Simulation summary

MnCu2P2 [P-4m2], double counting: fixed, kelvin: 600 by PBEsol+DMFT at 600 K with a fixed double counting, paramagnetic => E_g (DMFT, paramagnetic) 0.0 eV, largest long-lived local moment of the paramagnet along a single axis from dynamical mean-field theory 3.4 μ_B, largest unscreened (instantaneous) local moment along one axis within DMFT 3.59 μ_B
rhombohedral BaHgO2 [R-3m], -1.5% isotropic strain within the (0001) plane by r2SCAN => a 4.061 Å, length of lattice vector c 19.69 Å, calculated density 6.553 g/cc, mean nearest-neighbour distance 2.157 Å, shortest bond length from O to its first coordination sphere 1.982 Å, maximum first-shell bond length around oxygen 1.982 Å; vs observed: unstrained BaHgO2 (R-3m): a = 4.099, c = 19.355 Å (powder, diffraction)
Pd5GaI2 [I4/mmm] by r2SCAN+rVV10 => mean atomic volume 20 Å³ per atom
rhombohedral zinc tin nitride [R3m], (11-20) surface, film thickness 10.2 Å by PBEsol => conduction band minimum below the vacuum level 4.8 eV
hexagonal Cl6GeRb2 [P6_3mc] by r2SCAN => mean atomic volume 28 Å³ per atom
TiRh2In [Fm-3m] by PBEsol => lowest zone-center optical phonon frequency (negative if imaginary) 141.6 cm-1
AlO(OH) [Pmn21] by r2SCAN+rVV10 => calculated electronic band gap 6.9 eV
L12 PdCu3 [Pm-3m], started as Pm-3m by PET-MAD-S 1.6 (machine-learned potential) => mean atomic volume 12 Å³ per atom; vs observed: volume = 12.56 Å³/atom (diffraction)
hexagonal titanium diboride by r2SCAN => formation energy per atom -1.1 eV/atom; vs observed: formation enthalpy = -293.3 kJ/mol
AtO3H [P212121] by r2SCAN+D4 => net spin moment 0.0 Bohr magnetons per atom
hexagonal AlPtSc [P-6m2] by r2SCAN => calculated density 8.37 g/cc, energy relative to the most stable decomposition products 188 meV/atom, cohesive energy (E_coh) 5.48 eV/atom, density of states at the Fermi energy 0.60 per eV per atom
triclinic Cl4NbO2Ta [P-1] by r2SCAN+rVV10 => net spin moment 0.0 Bohr magnetons per atom
monoclinic metaboric acid [Cc] by r2SCAN+rVV10 => calculated density 2.70 g/cc, energy relative to the most stable decomposition products 47 meV/atom, cohesive energy (E_coh) 5.57 eV/atom; vs observed: HBO2 (cubic, P-43n): density = 2.487 g/cm³ (single crystal)
Sr3PbTe4 [Pm-3m] by PBEsol => B_0 37 GPa
tetragonal strontium carbide by PBEsol => mean atomic volume 18 Å³ per atom; vs observed: volume = 19.09 Å³/atom (diffraction)
orthorhombic ClPoY [Cmcm] by r2SCAN+rVV10 => mean atomic volume 33 Å³ per atom
monoclinic As2PdRuS2 [P2_1] by r2SCAN+rVV10 => calculated density 7.02 g/cc, cohesive energy (E_coh) 4.45 eV/atom
TiWPtCu [P4mm] by r2SCAN => mean atomic volume 15 Å³ per atom
monoclinic Br4Cl2Li3Sc [C2] by HSE06 => calculated smallest direct band-gap energy E_g,dir 4.59 eV
monoclinic HfS2Se2Zr [Cm], 2D form, 2-layer-thick film by r2SCAN+D3(BJ) => energy of cleavage 0.3 J/m2
cubic F6FeKRb2, start: r²SCAN by DFT (r2SCAN) => starting DFT (r2SCAN) gap for G0W0 2.81 eV
tetragonal GeO4Sn [I-4m2], -4.5% isotropic strain within the (100) plane by rigid-ion Morse (force field) => mean atomic volume 11 Å³ per atom
KRbAu2 [Fm-3m], neutral Rb vacancy, 32-atom cell by PBE+D3 => calculated highest occupied to lowest unoccupied eigenvalue gap 0.000 eV
fluorite-type AuGa2, under 2.5 GPa pressure by PBEsol => DOS within ~0.2 eV of E_F 0.293 states/eV per atom, mean Fermi velocity ⟨v_F⟩ 11.29 10⁵ m/s, free-carrier plasma energy averaged over all directions 7.661 eV, directionally averaged resistivity–mean free path product 10.40 10⁻¹⁶ Ω m²